Simulation summary

Experimentally, LiI (Fm-3m) has a heat capacity of 51 J/(mol K) (298.15 K, evaluated compilation), a standard entropy of 87 J/(mol K) (298 K) and a refractive index of 1.96 (298 K, Eu-activated). At the LDA level, LiI (space group P63mc) shows a heat capacity at 300 K under constant pressure of 46.24 J/(mol K), an entropy at 298.15 K of 80.66 J/(mol K), a directionally averaged long-wavelength refractive index of 1.849 and a refractive index difference n_e − n_o of 0.012.

According to PET-OMAD-S (machine-learned potential), ThCr2Si2-type Co2ScSi2 has a mean coefficient of linear thermal expansion at T = 300 K of 8.090 ppm/K, a mean Gruneisen parameter ⟨γ⟩ (300 K) of 1.483, a heat capacity at 300 K under constant pressure of 106.85 J/(mol K) and an entropy at 298.15 K of 107.40 J/(mol K).

At the PET-OMAD-S (machine-learned potential) level, Cd2CaP2 (space group C2/m) shows a mean coefficient of linear thermal expansion at T = 300 K of 13.50 ppm/K, a mean Gruneisen parameter ⟨γ⟩ (300 K) of 1.355, a heat capacity at 300 K under constant pressure of 119.00 J/(mol K) and an entropy at 298.15 K of 176.10 J/(mol K).

At the a learned potential, quasi-harmonic to first order, at constant pressure, on a structure that the potential relaxed and DFT didn't level, Li3Tl7 (space group P63mc) shows a C_p at 300 K (MLIP) of 253 J/(mol K).

According to PBEsol, quasi-harmonic to first order, at constant pressure, with the electrons' part, if any, AgYb (space group Pm-3m) has a PBEsol specific heat at constant pressure at 300 K of 52.8 J/(mol K).

According to a learned potential, harmonic, at constant volume, on a structure that the potential relaxed and DFT didn't, Ga(NH3)H3 (space group R3m) has a harmonic heat capacity at 298 K by a learned potential of 87.2 J/(mol K).

As measured, Hf (P63/mmc) has a linear thermal expansion coefficient of 5.9 10⁻⁶/K (hcp, 273 to 1273 K), a Grüneisen parameter of 0.98, a heat capacity of 25.7 J/(mol K) (hcp, 298 K, commercially pure, 0.2-3% Zr) and a standard entropy of 43.5 J/(mol K) (hexagonal, 298 K). At the PET-OMAD-S (machine-learned potential) level, hcp hafnium (Hf) shows a lowest optical phonon frequency at Γ (imaginary shown as negative) of 76.23 cm^-1, a mean coefficient of linear thermal expansion at T = 300 K of 7.684 ppm/K, a mean Gruneisen parameter ⟨γ⟩ (300 K) of 1.167, a heat capacity at 300 K under constant pressure of 24.69 J/(mol K) and an entropy at 298.15 K of 45.84 J/(mol K).

As measured, NiAl (Pm-3m) at ambient pressure has a linear thermal expansion coefficient of 13.5 10⁻⁶/K (polycrystal, 293 to 473 K, push-rod dilatometry). As measured, NiAl (CsCl type, Pm-3m) at ambient pressure has a standard entropy of 12.93 cal/(mol K) (298 K). As measured, NiAl (Pm-3m) at ambient pressure has a heat capacity of 45.9 J/(mol K) (300 K). According to GGA-PBEsol, B2 nickel monoaluminide (NiAl) (space group Pm-3m) (at p = 7.5 GPa) has a mean coefficient of linear thermal expansion at T = 300 K of 9.634 ppm/K, a mean Gruneisen parameter ⟨γ⟩ (300 K) of 1.826, a heat capacity at 300 K under constant pressure of 44.90 J/(mol K) and an entropy at 298.15 K of 48.12 J/(mol K).

At the PET-OMAD-S (machine-learned potential) level, Ir3Ag (space group Pm-3m) shows a mean coefficient of linear thermal expansion at T = 300 K of 9.421 ppm/K, a mean Gruneisen parameter ⟨γ⟩ (300 K) of 2.822, a heat capacity at 300 K under constant pressure of 98.64 J/(mol K) and an entropy at 298.15 K of 157.64 J/(mol K).

At the r2SCAN, quasi-harmonic to first order, at constant pressure, with the electrons' part, if any level, Zn15Cd2Tm2 (space group R-3m) shows a heat capacity at constant pressure at 300 K (r2SCAN) of 477 J/(mol K).

As measured, CsI (Pm-3m) has a volume of 47.62 Å³/atom (diffraction). As measured, CsI (cubic, Pm-3m) has a standard entropy of 123 J/(mol K). According to PET-OMAD, anharmonic (SCPH), at 300 K (on a structure that the potential relaxed and DFT didn't), cesium iodide (CsI) (space group Fm-3m) (temperature: 300) has a volume at 300 K from SCPH with a machine-learned potential of 57.84 Å³ per atom and a MLP-based SCPH phonon entropy S_ph at 300 K of 129.0 J/(mol K).

At the r2SCAN, harmonic, at constant volume level, K2TaSbO6 (space group Fm-3m) (element: Sb) shows a harmonic heat capacity C_V at 298 K (r2SCAN) of 196 J/(mol K).

At the a learned potential, harmonic, at constant volume, on a structure that the potential relaxed and DFT didn't level, Ca2NaN (space group P-3m1) shows a harmonic heat capacity at 298 K by a learned potential of 90.0 J/(mol K).

According to PBEsol, harmonic, CuCsO (space group I4/mmm) has an ω_upper/ω_lower for the first phonon band gap (PBEsol, 1 if none) of 1.06, a zero-point vibrational energy calculated with PBEsol of 38.3 meV atom⁻¹, a PBEsol vibrational entropy S_vib at 298 K of 113.7 J/(mol K) and a PBEsol harmonic phonon heat capacity C_V at 298 K of 66.0 J/(mol K).

According to a learned potential, harmonic, on a structure that the potential relaxed and DFT didn't, CrSO4F (space group I-4) has an edge ratio ν_high/ν_low of the lowest-lying vibrational band gap predicted by an ML potential (1 for a gapless spectrum) of 1.07, a ZPE (MLIP) of 95.4 meV atom⁻¹ and a S_vib (298 K, MLIP) of 99.4 J/(mol K).

According to PET-OMAD-S (machine-learned potential), Pd2SrP2 (space group I4/mmm) has a lowest optical phonon frequency at Γ (imaginary shown as negative) of 88.46 cm^-1, a mean coefficient of linear thermal expansion at T = 300 K of 14.67 ppm/K, a mean Gruneisen parameter ⟨γ⟩ (300 K) of 2.198, a heat capacity at 300 K under constant pressure of 119.70 J/(mol K) and an entropy at 298.15 K of 168.15 J/(mol K).

Measurements on KBr (Fm-3m) find a linear thermal expansion coefficient of 43 10⁻⁶/K (cubic, single crystal), a Grüneisen parameter of 1.49 (high-temperature limit, thermal expansion data), a heat capacity of 52.3 J/(mol K) (300 K) and a standard entropy of 23.05 cal/(mol K) (298.16 K). At the GGA-PBEsol level, rock-salt KBr (space group Fm-3m) shows a mean coefficient of linear thermal expansion at T = 300 K of 38.58 ppm/K, a mean Gruneisen parameter ⟨γ⟩ (300 K) of 1.589, a heat capacity at 300 K under constant pressure of 51.72 J/(mol K) and an entropy at 298.15 K of 95.62 J/(mol K).

According to GGA-PBEsol, ScAlN2 (space group P-4m2) has a lowest optical phonon frequency at Γ (imaginary shown as negative) of 268.9 cm^-1, a mean coefficient of linear thermal expansion at T = 300 K of 3.273 ppm/K, a mean Gruneisen parameter ⟨γ⟩ (300 K) of 0.710, a heat capacity at 300 K under constant pressure of 69.44 J/(mol K) and an entropy at 298.15 K of 55.56 J/(mol K).

Measurements on ZnSe (F-43m) find a standard entropy of 68.1 J/(mol K) (α, 298.15 K, Knudsen effusion). According to r2SCAN, harmonic, zinc selenide (ZnSe) has a r2SCAN ratio of the top to the bottom of the first phonon gap (1 if gapless) of 1, a phonon zero-point energy computed with the r2SCAN functional of 28.7 meV atom⁻¹ and a lattice vibrational entropy (r2SCAN, T = 298 K) of 72.0 J/(mol K).

At the GGA-PBEsol level, La2Bi (space group I4/mmm) shows a lowest optical phonon frequency at Γ (imaginary shown as negative) of 50.34 cm^-1, a mean coefficient of linear thermal expansion at T = 300 K of 11.18 ppm/K, a mean Gruneisen parameter ⟨γ⟩ (300 K) of 1.363, a heat capacity at 300 K under constant pressure of 77.49 J/(mol K) and an entropy at 298.15 K of 153.45 J/(mol K).

According to PET-OMAD-S (machine-learned potential), InGa2P3 (space group I-4m2) has a lowest optical phonon frequency at Γ (imaginary shown as negative) of 65.82 cm^-1, a mean coefficient of linear thermal expansion at T = 300 K of 4.863 ppm/K, a mean Gruneisen parameter ⟨γ⟩ (300 K) of 0.624, a heat capacity at 300 K under constant pressure of 133.80 J/(mol K) and an entropy at 298.15 K of 175.02 J/(mol K).

At the r2SCAN, harmonic, at constant volume level, LaPtIn4 (space group Cmcm) shows a harmonic heat capacity C_V at 298 K (r2SCAN) of 146.4 J/(mol K).

At the r2SCAN, quasi-harmonic to first order, at constant pressure, with the electrons' part, if any level, InNdLi2 (space group Fm-3m) shows a heat capacity at constant pressure at 300 K (r2SCAN) of 93.2 J/(mol K).

At the GGA-PBEsol level, GaScYN3 (space group P3m1) shows a lowest optical phonon frequency at Γ (imaginary shown as negative) of 94.23 cm^-1, a mean coefficient of linear thermal expansion at T = 300 K of 10.66 ppm/K, a linear thermal expansion coefficient perpendicular to the c axis at 300 K of 10.43 ppm/K, an α_c at 300 K of 11.14 ppm/K, a mean Gruneisen parameter ⟨γ⟩ (300 K) of 2.181 and a heat capacity at 300 K under constant pressure of 122.46 J/(mol K).